## hexagonal Ni3Mg2Ge (space group P63/mmc, #194)
r²SCAN results
nearest neighbours (Ni–Ge): 2.39 Å
nearest neighbours (Mg–Ni): 2.75 Å

## Be5Au on 4H-SiC(000-1)
r²SCAN results
interface energy: 1.39 J/m²

## cubic AgCo4Hf (space group F-43m, #216)
r²SCAN results
nearest neighbours (Co–Co): 2.40 Å
nearest neighbours (Co–Ag): 2.83 Å
nearest neighbours (Hf–Co): 2.83 Å

## cubic MoFe (space group Pm-3m, #221)
GGA-PBEsol results
remark: without LO-TO splitting
highest zone-center phonon frequency: 153 cm-1

## orthorhombic Pd3Ba2Ge5 (space group Ibam, #72)
r²SCAN results
resistivity times mean free path along worst axis: 31.6 ×10⁻¹⁶ Ω m²

## orthorhombic HgCuSeCl (space group Pbam, #55)
r²SCAN results
elastic constant (C11): 45.7 GPa
elastic constant (C12): 25.8 GPa
elastic constant (C13): 24.3 GPa
elastic constant (C22): 51.1 GPa
elastic constant (C23): 27.7 GPa
elastic constant (C33): 68.0 GPa

## Zr3PdPt2Al3 (space group P-62m)
r²SCAN results
colour CIELAB (L*): 81
colour CIELAB (a*): -1
colour CIELAB (b*): 5
colour CIELAB (C*): 5

## trigonal barium manganese tantalate (space group P-3m1, #164)
r²SCAN+U results
sizes of spin moments (with spin-orbit coupling, Mn): 4.24 μB

## Pm-3m YbHg(110) on P-4m2 AlInP2(100) [zincblende (110)]
r²SCAN+rVV10 results
shortest distance across: 2.71 Å
interface dipole: -1.23 eV

## monoclinic TiZn2F8 (space group C2/m, #12), at 300 K
r²SCAN results
cubic forces at classical thermal displacements percent of harmonic: 20
four phonon percent of heat carrying phonons scattering: 17
tunnelling percent of conductivity: 18

## tetragonal ZrHfN2O (space group I4mm, #107)
RPA@r²SCAN results
formation energy: -2.21 eV/atom

## BiScO3/CaZr0.5Ti0.5O3 on BiScO3(001)
a dielectric-dependent hybrid+SOC results
hole barrier from the first layer into the second: 0.984 eV
calculated first layer's gap: 3.488 eV
calculated second layer's gap: 4.654 eV

## monoclinic Pt3RhB2 (space group Pm, #6)
r²SCAN results
formation energy: -0.31 eV/atom

## tetragonal MoZnSr2O6 (space group I4/m, #87)
HSE results
complexity factor of the electrons in HSE06: 2.5
electron mass in HSE06, in the lightest direction: 1.28 mₑ
electron mass in HSE06, in the heaviest direction: 2.31 mₑ
least vertical distance from the electrons' band to the next, near its edge, in HSE06: 0.49 eV
assured complexity factor of the electrons in HSE06: 2.5
assured density-of-states mass of the electrons in HSE06: 3.31 mₑ

## monoclinic GaCuSc4 (space group Cm, #8)
r²SCAN results
mean Bader charge (Sc): 1.00 e
mean Bader charge (Cu): -2.06 e
mean Bader charge (Ga): -1.93 e

## coesite (silicon dioxide) (space group C2/c, #15), +0.5% biaxial strain in the (010) plane
vdW-DF3-opt1 results
energy relative to the unstrained cell: 0.376 meV/atom
mean in-plane stress, positive in tension: 1.185 GPa

## CaFe5O7 (space group Cmcm), (110) surface, ending in half a plane of O over half a plane of Fe, half a plane of O and 2 O
r²SCAN+U results
surface energy: 1.25 J/m2

## Rh2TeSCl2 (space group Cm)
r²SCAN+rVV10 results
energy above hull: 34 meV/atom
cohesive energy: 4.03 eV/atom
density: 5.63 g/cm³
formation energy with spin-orbit coupling: -0.714 eV/atom

## orthorhombic Al3Pd5 (space group Pbam, #55), (100) surface plane, terminated by Pd over Al
r²SCAN results
work function: 4.46 eV

## rhombohedral AlCo5O8 (space group R-3m, #166)
HSE results
calculated band gap: 3.37 eV

## YAu (space group Cmcm), (110) surface, ending in Y over Au
r²SCAN results
surface energy: 1.26 J/m2

## P6/mmm YSi2(10-11) on Pnma YScO3(100)
r²SCAN+rVV10 with HSE06 band edges results
remark: this method failed a lab check: a barrier's change between two metals on one substrate
electron barrier: 2.04 eV
hole barrier: 4.26 eV

## tetragonal barium squarate (space group I4/mcm, #140)
r²SCAN results
volume: 14.0 Å³/atom
experiment: volume = 13.94 Å³/atom (diffraction)

## CdZn3S4 (space group P-43m), Li on Zn's site, in the growth that favours it most
r²SCAN with HSE06 band edges results
remark: further charges may be stable
formation energy with Fermi level at valence band top (charge +1): 1.38 eV
formation energy with Fermi level at valence band top (charge 0): 1.21 eV
formation energy with Fermi level at valence band top (charge -1): 1.47 eV